First-principles data

YSF (Pnma, #62); r²SCAN; V/N: 21 Å^3/atom [expt.: YSF (P63/mmc): volume 19.75 Å³/atom (diffraction)]